r²SCAN+D4 predicts that CuSi2O5 [Imm2, #44] has a volume of 14 Å³ per atom.
LAK gives α-MgH2 [P42/mnm] (at 5 GPa) a volume of 9 Å³ per atom. Experimentally, MgH2 (P42/mnm) at ambient pressure has a volume of 10.27 Å³/atom (diffraction).
GGA-PBE gives FeOCl-type TiOCl [Pmmn] a volume of 19 Å³ per atom. When it is measured, the volume is 17.14 Å³/atom (diffraction).
PET-OMAD-S (machine-learned potential) predicts that Cu3AlRh2O6 [C2/m] has a volume of 11 Å³ per atom.
r²SCAN+U predicts that Rb2NaCrCl6 [Fm-3m, #225] has a volume of 26 Å³ per atom.
r²SCAN predicts that Sc2ReIn [P4/mmm, #123] has a volume of 20 Å³ per atom.
r²SCAN predicts that Hf2TeS3 [P3m1] has a volume of 26 Å³ per atom.
r²SCAN gives Ti2IrCuSn2 [I-42d] a volume of 19 Å³ per atom.
HSE gives LaZnSbO [P4/nmm, #129] a volume of 21 Å³ per atom.
GGA-PBEsol predicts that MgZnO2 [P-6m2] (-2% uniaxial strain along [1-100]) has a volume of 11 Å³ per atom.
revPBE gives GaBAs2 [R3m, #160] (-2.25% (0001) biaxial strain) a volume of 18 Å³ per atom.
LDA gives RuRhAgAl [F-43m] a volume of 14 Å³ per atom.